Laboratory data

Task: give the experimental result for Lu4CdIr (F-43m, Z = 16, Guinier powder X-ray diffraction).
Answer: conventional cell volume 2354 Å³

Task: give the experimental result for KFe2S3 (Cmcm, 24 atoms per cell, powder).
Answer: conventional cell volume 539.8 Å³

Q: What conventional cell volume has been measured for Ba3NaIrO6 (R-3c, hexagonal axes, Z = 6, single crystal, single-crystal X-ray diffraction)?
A: 1058 Å³.

Task: give the experimental result for SrSe (NaCl type, Fm-3m, 8 atoms per cell).
Answer: conventional cell volume 242 Å³